Computed values

Q: What does r2SCAN+U give for tetragonal CaZnNiF₆ (P4₂nm)?
A: The theoretical E_gap is 5.36 eV.

Task: estimate the HSE06 result for Cu4ZrS4 (I-42m).
Answer: theoretical E_gap 2.87 eV

Q: What does the study of a defect (r2SCAN, against HSE06's band edges, with one trapped carrier's self-interaction removed) give for a Li-for-Zn substitution (Li_Zn) in tetragonal Zn₂GaPN₄ (I4̄)?
A: The mid-gap defect formation energy in the most favourable chemical-potential limit is 0.81 eV.

Q: What does rev-vdW-DF2 give for HfZrWSe6 (P312)?
A: The volume is 23.0 Å3/atom.

Q: What does r2SCAN+rVV10 give for monoclinic SiCH₂Cl₃ (P2₁/c)?
A: The mean Bader atomic volume of silicon is 4.5 Å^3, the mean Bader atomic volume of carbon is 12.0 Å^3, the mean Bader atomic volume of hydrogen is 7.3 Å^3 and the mean Bader atomic volume of chlorine is 33.0 Å^3.

Q: What does PBE0 give for the Si-Si pair (Si_La–Si_La) in A-type lanthanum oxide (remark: the host may rearrange around Si_La–Si_La(-2))?
A: The binding energy Eb for (Si_La-Si_La)[2-] formed from Si_La[1-] + Si_La[1-] (isolated defects minus complex) is 0.89 eV.

Q: What does r2SCAN+rVV10 give for monoclinic LiCaAcSe₃ (P2₁/m)?
A: The average electron effective mass is 0.51 m0.

Q: What does r2SCAN+U give for beta-manganese dioxide?
A: The phonon free energy at 50 K is 83 meV per atom, the phonon free energy at 100 K is 82 meV per atom, the phonon free energy at 200 K is 78 meV per atom, the phonon free energy at 298 K is 67 meV per atom, the phonon free energy at 600 K is 3 meV per atom and the phonon free energy at 1000 K is -137 meV per atom.

Q: What does r2SCAN+rVV10 give for cubic LaPt₄Bi₁₂ (Im3̄)?
A: The electronic density of states N(EF) with SO coupling is 0.54 per eV per atom.

Task: estimate the r²SCAN result for monoclinic Ba₈PdAu₂Zn (P2/m).
Answer: volume 49.2 Å3/atom

Q: What does r²SCAN give for orthorhombic CaFeN₃ (Pmma)?
A: The volume is 13.8 Å3/atom.

Q: What does r2SCAN+rVV10 give for triclinic C₂₈H₂₄N₂O₄S₄ (P1̄) (at a pressure of 2 GPa) (remark: doubtful: the cell isn't fully relaxed)?
A: The theoretical E_gap is 0.96 eV.

Q: What does r²SCAN give for TaIr on InGaAs2(001)?
A: The areal energy density of the interface is 1.26 J m-2.

Task: estimate the r²SCAN result for tetragonal SrBi₂O₄ (I4₁).
Answer: highest electromechanical coupling k² in the thickness-shear mode 2.7 %, largest thin-film piezoelectric coefficient e31,f 0.54 C/m² and maximum energy harvesting figure of merit 1.7 GPa

Q: What does r²SCAN give for tetragonal MgRhPt₂ (P4/mmm)?
A: The density of states at the Fermi level is 0.67 per eV per atom.

Q: What does HSE06 give for trigonal BiNiPaO₆ (P312)?
A: The theoretical E_gap is 2.86 eV.

Q: What does an estimate of the branch point (r2SCAN+rVV10) give for chalcopyrite cadmium silicon arsenide?
A: The EBP − E_VBM is 0.22 eV.

Task: estimate the r²SCAN result for Sr3YIrO6 (R-3c).
Answer: single-axis rms displacement u_rms (Sr, 0 K) 0.038 angstrom, single-axis rms displacement u_rms (Y, 0 K) 0.034 angstrom, single-axis rms displacement u_rms (Ir, 0 K) 0.026 angstrom and single-axis rms displacement u_rms (O, 0 K) 0.057 angstrom

Q: What does r²SCAN give for antiperovskite Gd₃AlC?
A: The gadolinium 5d density of states at the Fermi energy per eV per gadolinium atom is 0.058, the gadolinium 4f density of states at the Fermi energy per eV per gadolinium atom is 0.005, the aluminum 3p density of states at the Fermi energy per eV per aluminum atom is 0.089 and the carbon 2p density of states at the Fermi energy per eV per carbon atom is 0.11.

Task: estimate the r2SCAN + spin-orbit coupling result for hexagonal WAl₅ (P6₃22) (remark: The undoped crystal's own electrons and holes change the coefficient by 10 μV/K or more up to 10²¹ per cm³ at 300 K, up to 10²¹ at 600 K and up to 10²¹ at 900 K, and the second set's often at heavier doping and lower temperature too. Those values, of which some even have their sign reversed, hang on the overlap, and on giving electrons and holes the same relaxation time. HSE06 gives these bands no gap).
Answer: conductivity-to-relaxation-time ratio (undoped, a direction, 300 K) 360 ×10¹⁸ per Ω m s, conductivity-to-relaxation-time ratio (undoped, a direction, 600 K) 360 ×10¹⁸ per Ω m s, conductivity-to-relaxation-time ratio (undoped, a direction, 900 K) 360 ×10¹⁸ per Ω m s, relaxation-time-normalized electrical conductivity of the undoped crystal parallel to the c axis at 300 K 260 ×10¹⁸ per Ω m s, relaxation-time-normalized electrical conductivity of the undoped crystal parallel to the c axis at 600 K 260 ×10¹⁸ per Ω m s and relaxation-time-normalized electrical conductivity of the undoped crystal parallel to the c axis at 900 K 260 ×10¹⁸ per Ω m s

Q: What does r2SCAN+rVV10 give for rhombohedral calcium carbonate (101̄4)/orthorhombic strontium carbonate (100)?
A: The work per unit area to separate the interface into two free surfaces is 0.884 J m-2, the shortest interatomic distance across the interface is 2.38 angstrom and the interfacial dipole is 0.204 eV.

Task: estimate the PBEsol result for TaGe2 (P6222) (+0.75% shear strain between [0001] and [1-100]).
Answer: lowest q = 0 optical phonon frequency ν_opt (minus sign if imaginary) 71.44 cm⁻¹

As measured, TiS (P63/mmc) has a volume of 15.18 Å³/atom (diffraction).
Q: What does r²SCAN give for NiAs-type titanium monosulfide?
A: The volume is 14.9 Å3/atom.

Q: What does r²SCAN give for cubic Ir₃In₇ (Im3̄m)?
A: The L* is 68, the CIELAB red-green coordinate a* is 4, the CIE 1976 b* coordinate is -6 and the colour coordinate C* (CIELAB) is 7.